DFT results

PF₃ (phosphorus trifluoride) (space group Ama2) was studied in GW (G0W0@HSE06), where its calculated band gap equals 10.6 eV.

Within HSE06 hybrid DFT, InGa₄AlN₆ (space group P3m1) is found to have a calculated band gap of 2.2 eV.

Within HSE06 hybrid DFT, 27R-silicon carbide is found to have a calculated band gap of 2.9 eV. In experiments on SiC (4H), the band gap is 3.2 eV (approximate value).

hedenbergite (CaFeSi₂O₆) was studied in r2SCAN+D3, where its calculated band gap equals 1.1 eV.

Within PBEsol+DMFT, K₂H₄CoSe₂O₁₀ (space group P1̄) (keeping the K₂H₄CoS₂O₁₀ lattice) is found to have a calculated band gap of 2.9 eV.

Within HSE06 hybrid DFT, MgZnO2 (space group P4/mmm) (-0.5% uniaxial strain along [110]) is found to have a calculated band gap of 3.5 eV. Experimentally, Mg0.5Zn0.5O (alloy) has a band gap of 4.5 eV (film).

LaCuSnS₃ (space group Pnma) was studied in HSE06 hybrid DFT, where its calculated band gap equals 1.7 eV.

Ag2CO3 (space group P21/m) (+1.5% shear strain between [001] and [010]) was studied in HISS, where its calculated band gap equals 2.9 eV. As measured, unstrained Ag2CO3 (monoclinic, P21/m) has a band gap of 2.5 eV.

ordered Ba₀.₅Sr₀.₅ZnIn (space group Cm) was studied in HSE06 hybrid DFT, where its calculated band gap equals 0.0 eV.

Within DFT (PBEsol), TiGeO4 (space group Cmmm) (+0.75% uniaxial strain along [001]) is found to have a calculated band gap of 1.2 eV.

chalcopyrite copper gallium telluride (space group I4̄2d) (+3% strain applied along the [100] axis) was studied in HSE06 hybrid DFT, where its calculated band gap equals 1.3 eV. In experiments on unstrained CuGaTe2 (I-42d), the band gap is 1.2 eV.

CaMg₃Ge₂ (space group C2/m) was studied in HSE06 hybrid DFT, where its calculated band gap equals 0.0 eV.

Within r2SCAN0, Tl₂TeI₆ (space group P2₁/c) is found to have a calculated band gap of 3.0 eV. In the lab, it shows an optical gap of 1.47 eV (optical).

C14H14ClN3O2 (space group P21) was studied in HSE06 hybrid DFT, where its calculated band gap equals 3.8 eV.

LaCu₄Ga₈ (space group I4/mmm) was studied in r2SCAN meta-GGA, where its calculated band gap equals 0.0 eV.

Ga₂S₃ (gallium(III) sulfide) (space group I4₁md) was studied in HSE06 hybrid DFT, where its calculated band gap equals 3.7 eV. In experiments on Ga2S3 (Cc), the band gap is 2.8 eV.

Within HSE06 hybrid DFT, KCrVCl₆ (space group P3̄1c) is found to have a calculated band gap of 2.0 eV.

Within r2SCAN meta-GGA, LiPdGa2 (space group Fm-3m) is found to have a calculated band gap of 0.0 eV.

C₃H₅ClCu₂N₄S (space group C2/c) was studied in r2SCAN+rVV10, where its calculated band gap equals 2.3 eV.

Within HSEsol, Fe₂AsPTe₂ (space group P1̄) is found to have a calculated band gap of 1.7 eV.

Within HSE06 hybrid DFT, Li₂AgBr₃ (space group Imm2) is found to have a calculated band gap of 4.2 eV.

CeSc(BO₃)₂ (space group R3̄) was studied in HSE06 hybrid DFT, where its calculated band gap equals 4.7 eV.

Within HSEsol, Ag₂CuNTe₄ (space group I4̄) is found to have a calculated band gap of 0.0 eV.

Ag₂HgGeTe₄ (space group I4̄) was studied in SG4, where its calculated band gap equals 0.0 eV.